According to r2SCAN meta-GGA, Y2MgCo [P4/mmm] has a V_zz at the Y nucleus of 1.13 ×10²¹ V/m², a η_Q(Y) of 0.00, a V_zz at the Mg nucleus of -0.83 ×10²¹ V/m², a η_Q(Mg) of 0.00, a magnitude of the Mg quadrupole coupling constant of 4.02 MHz and a highest-frequency Mg NQR line of 1.20 MHz.

According to r2SCAN meta-GGA, KPrF₄ [Pnma, #62] has a V_zz at the K nucleus of 1.35 ×10²¹ V/m², a η_Q(K) of 0.82, a magnitude of the K quadrupole coupling constant of 1.97 MHz and a highest-frequency K NQR line of 1.09 MHz.

At the r2SCAN+rVV10 level, GaBr [C2/m, #12] shows a V_zz at the Ga nucleus of -20.7 ×10²¹ V/m², a η_Q(Ga) of 0.34, a magnitude of the Ga quadrupole coupling constant of 85.5 MHz, a highest-frequency Ga NQR line of 43.6 MHz, a V_zz at the Br nucleus of -26.5 ×10²¹ V/m² and a η_Q(Br) of 0.09.

According to r2SCAN meta-GGA, NbFeRuPt [Pmmm, #47] has a V_zz at the Nb nucleus of 0.96 ×10²¹ V/m², a magnitude of the Nb quadrupole coupling constant of 7.44 MHz, a highest-frequency Nb NQR line of 1.24 MHz, a V_zz at the Fe nucleus of 6.11 ×10²¹ V/m² and a η_Q(Fe) of 0.42.

According to r2SCAN+rVV10, Rb₂Ag₂HfTe₄ [C222, #21] has a V_zz at the Rb nucleus of -1.38 ×10²¹ V/m², a η_Q(Rb) of 0.61, a magnitude of the Rb quadrupole coupling constant of 4.45 MHz, a highest-frequency Rb NQR line of 2.36 MHz, a V_zz at the Hf nucleus of -1.50 ×10²¹ V/m² and a η_Q(Hf) of 0.19.

At the r2SCAN meta-GGA level, La₃Ni₃Al [Cmcm, #63] shows a V_zz at the Al nucleus of 1.92 ×10²¹ V/m², a η_Q(Al) of 0.59, a magnitude of the Al quadrupole coupling constant of 6.81 MHz and a highest-frequency Al NQR line of 1.93 MHz.

According to r2SCAN meta-GGA, Cu₃AsSe₂S₂ [Fmm2, #42] has a V_zz at the As nucleus of -2.64 ×10²¹ V/m², a η_Q(As) of 0.41, a magnitude of the As quadrupole coupling constant of 19.9 MHz, a highest-frequency As NQR line of 10.2 MHz, a V_zz at the Se nucleus of 43.0 ×10²¹ V/m² and a η_Q(Se) of 0.15.

According to r2SCAN+rVV10, CuAsCl [R3̄m, #166] has a V_zz at the Cu nucleus of 3.89 ×10²¹ V/m², a η_Q(Cu) of 0.00, a magnitude of the Cu quadrupole coupling constant of 20.7 MHz, a highest-frequency Cu NQR line of 10.3 MHz, a V_zz at the As nucleus of -14.3 ×10²¹ V/m² and a η_Q(As) of 0.00.

According to r2SCAN meta-GGA, Ta₁₂Sn₃As [Pmmm, #47] has a V_zz at the As nucleus of -2.05 ×10²¹ V/m², a η_Q(As) of 0.16, a magnitude of the As quadrupole coupling constant of 15.4 MHz and a highest-frequency As NQR line of 7.75 MHz.

According to r2SCAN meta-GGA, MgPd₈As₂ [Cm, #8] has a V_zz at the Mg nucleus of 1.87 ×10²¹ V/m², a η_Q(Mg) of 0.06, a magnitude of the Mg quadrupole coupling constant of 9.00 MHz, a highest-frequency Mg NQR line of 2.70 MHz, a V_zz at the As nucleus of -5.67 ×10²¹ V/m² and a η_Q(As) of 0.64.

At the r2SCAN meta-GGA level, LaYCo₄P₄ [P4/mmm, #123] shows a V_zz at the La nucleus of -2.56 ×10²¹ V/m², a η_Q(La) of 0.00, a magnitude of the La quadrupole coupling constant of 12.8 MHz, a highest-frequency La NQR line of 2.73 MHz, a V_zz at the Y nucleus of -2.18 ×10²¹ V/m² and a η_Q(Y) of 0.00.

According to r2SCAN meta-GGA, Ca2MgPt3Ge4 [P-4m2] has a V_zz at the Ca nucleus of 1.30 ×10²¹ V/m², a η_Q(Ca) of 0.13, a magnitude of the Ca quadrupole coupling constant of 1.28 MHz, a highest-frequency Ca NQR line of 0.273 MHz, a V_zz at the Mg nucleus of -0.11 ×10²¹ V/m² and a η_Q(Mg) of 0.00.

At the r2SCAN meta-GGA level, Nb₂V₄Co₃N₃ [C2/c, #15] shows a V_zz at the Nb nucleus of 2.47 ×10²¹ V/m², a η_Q(Nb) of 0.37, a magnitude of the Nb quadrupole coupling constant of 19.1 MHz and a highest-frequency Nb NQR line of 3.16 MHz.

According to r2SCAN+rVV10, Nb₂CSe₂ [R3̄m, #166] has a V_zz at the Nb nucleus of -2.49 ×10²¹ V/m², a η_Q(Nb) of 0.00, a magnitude of the Nb quadrupole coupling constant of 19.3 MHz, a highest-frequency Nb NQR line of 3.22 MHz, a V_zz at the C nucleus of 0.22 ×10²¹ V/m² and a η_Q(C) of 0.00.

At the r2SCAN meta-GGA level, Sc₂RhAl [P4/mmm, #123] shows a V_zz at the Sc nucleus of 0.37 ×10²¹ V/m², a η_Q(Sc) of 0.00, a magnitude of the Sc quadrupole coupling constant of 1.97 MHz, a highest-frequency Sc NQR line of 0.421 MHz, a V_zz at the Rh nucleus of -3.29 ×10²¹ V/m² and a η_Q(Rh) of 0.00.

At the r2SCAN+rVV10 level, Ba₇SrPd₃ [Cm, #8] shows a V_zz at the Sr nucleus of 0.92 ×10²¹ V/m², a η_Q(Sr) of 0.27, a magnitude of the Sr quadrupole coupling constant of 6.82 MHz and a highest-frequency Sr NQR line of 1.13 MHz.

According to r2SCAN+U, FeScF5 [P21/c] has a V_zz at the Fe nucleus of 13.2 ×10²¹ V/m², a η_Q(Fe) of 0.68, a V_zz at the Sc nucleus of -1.18 ×10²¹ V/m², a η_Q(Sc) of 0.78, a magnitude of the Sc quadrupole coupling constant of 6.28 MHz and a highest-frequency Sc NQR line of 1.26 MHz.

At the r2SCAN+rVV10 level, RbTlTeSe₄ [Cm, #8] shows a V_zz at the Rb nucleus of -2.27 ×10²¹ V/m², a η_Q(Rb) of 0.49, a magnitude of the Rb quadrupole coupling constant of 7.34 MHz, a highest-frequency Rb NQR line of 3.81 MHz, a V_zz at the Tl nucleus of -7.21 ×10²¹ V/m² and a η_Q(Tl) of 0.13.

At the r2SCAN meta-GGA level, Ca₄RhZn [C2/c, #15] shows a V_zz at the Rh nucleus of -10.5 ×10²¹ V/m², a η_Q(Rh) of 0.03, a V_zz at the Zn nucleus of -0.68 ×10²¹ V/m², a η_Q(Zn) of 0.54, a magnitude of the Zn quadrupole coupling constant of 2.01 MHz and a highest-frequency Zn NQR line of 0.573 MHz.

At the r2SCAN+U level, CaYV₂O₆ [P2₁, #4] shows a V_zz at the Ca nucleus of -2.42 ×10²¹ V/m², a η_Q(Ca) of 0.28, a magnitude of the Ca quadrupole coupling constant of 2.38 MHz, a highest-frequency Ca NQR line of 0.507 MHz, a V_zz at the Y nucleus of -6.19 ×10²¹ V/m² and a η_Q(Y) of 0.27.

According to r2SCAN meta-GGA, HfZrTi [P6₃/mmc, #194] has a V_zz at the Hf nucleus of -4.35 ×10²¹ V/m², a η_Q(Hf) of 0.00, a magnitude of the Hf quadrupole coupling constant of 354 MHz, a highest-frequency Hf NQR line of 75.9 MHz, a V_zz at the Zr nucleus of -4.68 ×10²¹ V/m² and a η_Q(Zr) of 0.00.

At the r2SCAN meta-GGA level, PbMg(BO₃)₂ [R3̄, #148] shows a V_zz at the B nucleus of 2.74 ×10²¹ V/m², a η_Q(B) of 0.00, a magnitude of the B quadrupole coupling constant of 2.69 MHz, a highest-frequency B NQR line of 1.35 MHz, a V_zz at the O nucleus of -8.36 ×10²¹ V/m² and a η_Q(O) of 0.78.

According to r2SCAN meta-GGA, YRhCu [P-6m2] has a V_zz at the Y nucleus of -3.76 ×10²¹ V/m², a η_Q(Y) of 0.00, a V_zz at the Rh nucleus of 1.89 ×10²¹ V/m², a η_Q(Rh) of 0.00, a V_zz at the Cu nucleus of 4.61 ×10²¹ V/m² and a η_Q(Cu) of 0.00.

At the r2SCAN meta-GGA level, Ca₅PdGa₂ [I4/mcm, #140] shows a V_zz at the Pd nucleus of -2.65 ×10²¹ V/m², a η_Q(Pd) of 0.00, a magnitude of the Pd quadrupole coupling constant of 42.2 MHz, a highest-frequency Pd NQR line of 12.7 MHz, a V_zz at the Ga nucleus of -6.02 ×10²¹ V/m² and a η_Q(Ga) of 0.02.

At the r2SCAN meta-GGA level, SrNiPd₂In₄ [R3̄m, #166] shows a V_zz at the Sr nucleus of 1.16 ×10²¹ V/m², a η_Q(Sr) of 0.00, a magnitude of the Sr quadrupole coupling constant of 8.59 MHz, a highest-frequency Sr NQR line of 1.43 MHz, a V_zz at the Pd nucleus of 0.21 ×10²¹ V/m² and a η_Q(Pd) of 0.00.

At the r2SCAN meta-GGA level, BaAg₂In₂ [I4/mmm, #139] shows a V_zz at the Ba nucleus of 3.29 ×10²¹ V/m², a η_Q(Ba) of 0.00, a magnitude of the Ba quadrupole coupling constant of 18.8 MHz, a highest-frequency Ba NQR line of 9.39 MHz, a V_zz at the Ag nucleus of -1.94 ×10²¹ V/m² and a η_Q(Ag) of 0.00.

According to r2SCAN meta-GGA, La₄RuAg [F4̄3m, #216] has a V_zz at the Ru nucleus of 5.60 ×10²¹ V/m², a η_Q(Ru) of 0.00, a magnitude of the Ru quadrupole coupling constant of 62.3 MHz, a highest-frequency Ru NQR line of 18.7 MHz, a V_zz at the Ag nucleus of -4.00 ×10²¹ V/m² and a η_Q(Ag) of 0.00.

According to r2SCAN meta-GGA, RbSrScF6 [Imma] has a V_zz at the Rb nucleus of 2.62 ×10²¹ V/m², a η_Q(Rb) of 0.57, a magnitude of the Rb quadrupole coupling constant of 8.47 MHz, a highest-frequency Rb NQR line of 4.46 MHz, a V_zz at the Sr nucleus of 8.93 ×10²¹ V/m² and a η_Q(Sr) of 0.92.

At the r2SCAN meta-GGA level, Ca₂PdSi₂ [C2/m, #12] shows a V_zz at the Pd nucleus of 5.56 ×10²¹ V/m², a η_Q(Pd) of 0.28, a magnitude of the Pd quadrupole coupling constant of 88.7 MHz and a highest-frequency Pd NQR line of 26.2 MHz.

According to r2SCAN meta-GGA, Ca₃Zn₈Al [R3m, #160] has a V_zz at the Al nucleus of -0.57 ×10²¹ V/m², a η_Q(Al) of 0.00, a magnitude of the Al quadrupole coupling constant of 2.03 MHz and a highest-frequency Al NQR line of 0.610 MHz.

At the r2SCAN meta-GGA level, wulfenite (PbMoO₄) shows a V_zz at the Pb nucleus of -3.81 ×10²¹ V/m², a η_Q(Pb) of 0.00, a V_zz at the Mo nucleus of 4.67 ×10²¹ V/m², a η_Q(Mo) of 0.00, a magnitude of the Mo quadrupole coupling constant of 2.48 MHz and a highest-frequency Mo NQR line of 0.745 MHz. Experiment gives PbMoO4 (I41/a) a quadrupole coupling of 2.03 MHz (for Mo, for ⁹⁵Mo).

According to r2SCAN+rVV10, FrPt₂S₃ [R3̄m, #166] has a V_zz at the Fr nucleus of -21.6 ×10²¹ V/m², a η_Q(Fr) of 0.00, a V_zz at the S nucleus of -6.20 ×10²¹ V/m², a η_Q(S) of 0.43, a magnitude of the S quadrupole coupling constant of 10.4 MHz and a highest-frequency S NQR line of 5.37 MHz.